DFT results

CaCr3O4 in Pm-3n by r2SCAN+U → cell volume per atom 11.4 Å³/atom
LiBF4 in Pna21 by r2SCAN meta-GGA → cell volume per atom 10.6 Å³/atom [expt.: LiBF4 (P3121): volume = 12.67 Å³/atom (200 K, diffraction)]
MgBe2AlN3 in P6_3mc by r2SCAN meta-GGA → cell volume per atom 8.4 Å³/atom
chromium tetrafluoride in I4_1md by r2SCAN+U → cell volume per atom 11.9 Å³/atom [expt.: CrF4 (C2/c): volume = 12.42 Å³/atom (diffraction)]
NaNCO in R3m by PET-OMat-S (machine-learned potential) → cell volume per atom 14.8 Å³/atom [expt.: volume = 13.93 Å³/atom (diffraction)]
LuHf4O3 in R-3m by HSE06 hybrid DFT → cell volume per atom 14.7 Å³/atom
Ag2SrSiSe4 in I222 by r2SCAN meta-GGA → cell volume per atom 25.2 Å³/atom
Zr3Si5Ge8 in Pmm2 by PW91 → cell volume per atom 24.3 Å³/atom
LaRhP in I41md by r2SCAN meta-GGA → cell volume per atom 20.6 Å³/atom
antifluorite lithium oxide by PET-MAD-S 1.6 (machine-learned potential) → cell volume per atom 8.0 Å³/atom [expt.: volume = 8.18 Å³/atom (diffraction)]
potassium borohydride in P6_3mc by r2SCAN+rVV10 → cell volume per atom 11.2 Å³/atom [expt.: KBH4 (P42/nmc): volume = 12.01 Å³/atom (diffraction)]
BeFeAlO4 in Imma by r2SCAN+U → cell volume per atom 8.8 Å³/atom
K2CuVSe4 in Fddd by r2SCAN+rVV10 → cell volume per atom 26.7 Å³/atom [expt.: volume = 27.39 Å³/atom (293 K, diffraction)]
Rb2AuAs in Cmcm by DFT (PBE) → cell volume per atom 34.5 Å³/atom
AcCuSn in P4_2mc by r2SCAN meta-GGA → cell volume per atom 27.4 Å³/atom
CaGeSe2 in R-3m by r2SCAN meta-GGA → cell volume per atom 24.6 Å³/atom
NaTe in P6_3/mmc by r2SCAN meta-GGA → cell volume per atom 32.3 Å³/atom
lithium aluminum telluride in Pmc2_1 by r2SCAN+D4 → cell volume per atom 29.7 Å³/atom
Ag2Al3 in P-3m1 by r2SCAN meta-GGA → cell volume per atom 17.6 Å³/atom
Na3HTe in Pm-3m by r2SCAN meta-GGA → cell volume per atom 21.0 Å³/atom
Mg2NiSn in F-43m by r2SCAN meta-GGA → cell volume per atom 17.3 Å³/atom
NaBaBi in P63/mmc by r2SCAN+rVV10 → cell volume per atom 37.1 Å³/atom [expt.: NaBaBi (P-62m): volume = 36.16 Å³/atom (diffraction)]
tin(II) chloride fluoride in Pnma by r2SCAN+rVV10 → cell volume per atom 20.7 Å³/atom [expt.: volume = 22.59 Å³/atom (diffraction)]
La5Sn3Br in P6_3/mcm by DFT (PBE) → cell volume per atom 31.9 Å³/atom [expt.: volume = 30.97 Å³/atom (diffraction)]